DFT results

## ZnHg2SSe2 in Cmc21
PET-OMat-S (machine-learned potential) results
remark: without LO-TO splitting
highest Γ-point phonon frequency: 281 cm⁻¹

## TaMn3 in P3m1
r2SCAN results
bulk modulus: 107 GPa

## monoclinic TaTi5C6 in C2/m, #12
r2SCAN results
E_form: -0.98 eV atom⁻¹

## orthorhombic BiGaBa2Sb in Pmmn, #59
r²SCAN+rVV10 results
zz component of the Sb electric-field-gradient tensor in its principal axis system: 21.8 ×10²¹ V/m²
EFG asymmetry (Sb): 0.54
size of the Sb NMR quadrupolar coupling CQ: 287 MHz
max. NQR freq. (Sb): 81.8 MHz

## orthorhombic BiPd2Ba in Pmmn, #59
r²SCAN+rVV10 results
reflectance (λ = 450 nm): 34 %
reflectance (λ = 550 nm): 45 %
reflectance (λ = 633 nm): 43 %
reflectance (λ = 650 nm): 43 %

## Hf23.3Al12O64.7 glass
r²SCAN+rVV10 results
remark: a learned potential made the glass
electronic dielectric constant: 3.91
static dielectric constant (electronic + ionic): 16.5

## monoclinic Sb2O3 in P21/m, #11, at 4 GPa
rev-vdW-DF2 results
calculated lowest direct band-gap energy E_dir: 2.501 eV
observed: Sb2O3 (Pccn) at ambient pressure: band gap 3.32 eV (powder, UV-Vis diffuse reflectance)

## hexagonal Cu3SrS3 in P63/m, #176
HSE06 results
calculated VBM–CBM gap: 0.00 eV

## C20H13N3S in P-1
r²SCAN+rVV10 shifted to the HSE06 gap results
refractive index for 589 nm light polarised at an angle of 46° to the b-axis: 1.66
principal index of refraction at λ = 589 nm with vibration direction 10° from c: 2.05
refractive index for 589 nm light polarised at an angle of 37° to the a-axis: 2.45

## ThFeAsN in P4/nmm
r2SCAN results
elastic constant C11: 199 GPa
elastic constant C12: 64.1 GPa
elastic constant C13: 57.8 GPa
elastic constant C33: 101 GPa
elastic constant C44: 37.2 GPa
elastic constant C66: 86.3 GPa

## rhombohedral ZnCd4O5 in R3m, #160, Na_Cd
r²SCAN, against HSE06's band edges results
donor transition level below the conduction band minimum: 0.81 eV
ionization energy of the deepest defect level, measured from the nearer band edge: 0.27 eV
acceptor transition level of the dopant relative to the valence-band maximum: 0.27 eV

## rhombohedral Sc3LiI8 in R-3m, #166
r²SCAN+rVV10 results
zz component of the Li electric-field-gradient tensor in its principal axis system: -0.01 ×10²¹ V/m²
zz component of the Sc electric-field-gradient tensor in its principal axis system: -0.82 ×10²¹ V/m²
EFG asymmetry (Sc): 0.35
size of the Sc NMR quadrupolar coupling CQ: 4.36 MHz
max. NQR freq. (Sc): 0.923 MHz

## tetragonal Zn3Rh4Sb in I4/mmm, #139
PET-MAD-S 1.6 (machine-learned potential) results
bulk modulus: 169 GPa

## monoclinic Au2Tl2P2Se6 in C2/m, #12, (100) surface plane, Tl-terminated, with Se and 2 Se beneath, from the bulk band edges
HSE06 results
surface IP: 5.19 eV

## orthorhombic InRu5Y6 in Cmmm, #65
r2SCAN results
hyperbolic spectral bandwidth Δ(ħω): 0.00 eV
mean interband ε″ (800–2500 nm): 46

## cubic In5Sr in F-43m, #216
PBEsol results
theoretical density: 6.615 g/cm³
mean nearest-neighbour distance: 3.254 Å
lattice constant a: 8.726 Å
d_avg (In site to first-shell neighbours): 3.314 Å